Computed values

| Compound | Space group | Case | Method | Remark | Result | expt. |
|---|---|---|---|---|---|---|
| Cu3AsSe2S2(001) slab | C2 | top layer half a plane of Cu, then Se | DFT (r2SCAN) | - | mean surface energy γ 0.37 J/m^2; mean direction-averaged surface stress (tensile positive) 0.0 N/m | - |
| CuIn5S4Se4 | P-42m | neutral Se-on-In antisite (next to 4 Se), 28-atom cell | DFT (LDA) | - | computed E_gap (HOMO-LUMO) 0.000 eV | - |
| ZnIr4 | I4/m | - | DFT (r2SCAN) | - | ε_2^inter(3 eV) 21; ε_2^inter(5 eV) 7.2 | - |
| UFeSi | Pnma | - | DFT (r2SCAN) | - | elastic shear modulus 53 GPa | - |
| C6H6BrN5 | P2_1 | - | r2SCAN+rVV10 | - | elastic tensor component C46 -1.3 GPa | - |
| Ta2Te3 | C2/m | -0.5% (001) biaxial strain | r2SCAN+D3(BJ) | - | average volume per atom 26.1 A^3/atom | unstrained Ta2Te3 (C2/m): volume 25.83 Å³/atom (diffraction) |
| V2Sr3O3S4 | P6_3 | evaluated at temperature T = 300 K | DFT (r2SCAN) | - | phonon frequency below which 50% of the heat is carried for a grain size of 100 nm 44 cm-1; phonon frequency below which 90% of the heat is carried for a grain size of 100 nm 215 cm-1 | - |
| Hg2CdO6S | P-1 | holes in the valence band | HSE06 with spin–orbit coupling | - | Seebeck coefficient S at T = 300 K and doping concentration 1e+18 cm⁻³ 594 uV/K; Seebeck coefficient S at T = 300 K and doping concentration 1e+19 cm⁻³ 396 uV/K; Seebeck coefficient S at T = 300 K and doping concentration 1e+20 cm⁻³ 206 uV/K; Seebeck coefficient S at T = 300 K and doping concentration 1e+21 cm⁻³ 58 uV/K | - |
| Ta3V2B6 | Cmmm | - | DFT (r2SCAN) | - | elastic tensor component C44 240 GPa; elastic tensor component C55 278 GPa; elastic tensor component C66 221 GPa | - |
| PdZnLi2F8 | Cmmm | - | DFT (r2SCAN) | - | m_e*[001] 3.0 m_e; effective electron mass in the a direction 47 m_e; conduction-band effective mass along b 50 m_e | - |
| Pt8PdW2 | C2/m | - | DFT (r2SCAN) | - | reflectance at 450 nm 64 %; reflectance at 550 nm 66 %; reflectance at 633 nm 68 %; reflectance at 650 nm 68 % | - |
| UN2 | Fm-3m | - | DFT (r2SCAN) | - | E_f -1.56 eV atom⁻¹ | - |
| CaCo2(P2O7)2 | P1 | - | r2SCAN+U | - | elastic tensor component C24 -5.1 GPa; elastic tensor component C25 8.1 GPa; elastic tensor component C26 26.5 GPa; elastic tensor component C34 -17.2 GPa; elastic tensor component C35 -2.7 GPa; elastic tensor component C36 5.0 GPa | - |
| Ba4SbAsCl2 | P2/m | - | r2SCAN+rVV10 | - | average Ba Bader charge 1.37 e; average Sb Bader charge -1.81 e; average As Bader charge -1.87 e; average Cl Bader charge -0.89 e | - |
| NaCd2F5 | Cmcm | - | DFT (r2SCAN) | - | energy above the convex hull 56 meV/atom; E_coh per atom 3.50 eV atom⁻¹; ρ 4.28 g/cm^3 | - |
| α-quartz SiO2 | P3_221 | pair made of an As substitutional on Si and an As substitutional on Si | DFT (r2SCAN) | the host may rearrange around As_Si–As_Si(0); the host may rearrange around As_Si–As_Si(-2) | ε(0/2−) − E_v 4.22 eV | - |
| Pb2Hg2TeSe3 | Fmm2 | - | DFT (r2SCAN) | - | mean Te–neighbor distance (4 nearest neighbors) 2.995 Å | - |
| YGdCs2Te4 | P-3m1 | - | r2SCAN+rVV10 | - | hole effective mass in the ab plane 0.48 m_e | - |
| CaAgC2O6 | C2/c | - | DFT (r2SCAN) | - | Θ_CW -161 K | - |
| CdTm2O2Cl4 | P-3m1 | - | Slack's formula on r2SCAN+D4's elastic constants | - | Slack-model lattice thermal conductivity κ_L at 300 K 1.1 W/(m K) | - |
| Ni3Ge2O5(OH)4 | P31m | - | r2SCAN+U+rVV10 | - | net magnetic moment μ 0.33 μB/atom | - |
| C30H24CuN6O10S2 | P-1 | - | r2SCAN+rVV10 | - | energy above the convex hull 315 meV/atom; E_coh per atom 5.05 eV atom⁻¹; ρ 1.68 g/cm^3 | - |
| CuTiSi | Pnma | - | DFT (r2SCAN) | - | intraband plasma frequency Ω_p 2.7 eV; Fermi-surface rms of the electron group velocity 0.25 ×10⁶ m/s; electron–phonon coupling-weighted log-average phonon energy ħω_log 24 meV; ħω̄_2 28 meV; λ⟨ω²⟩ 220 meV²; λ-weighted median phonon energy 25 meV | - |
| NbNi4Cu3O12 | Cm | - | hybrid DFT (HSE06) | - | maximum absolute local magnetic moment on Ni (atomic-sphere integration) 1.32 μ_B; maximum absolute local magnetic moment on Cu (atomic-sphere integration) 0.61 μ_B; maximum absolute local magnetic moment on O (atomic-sphere integration) 0.10 μ_B | - |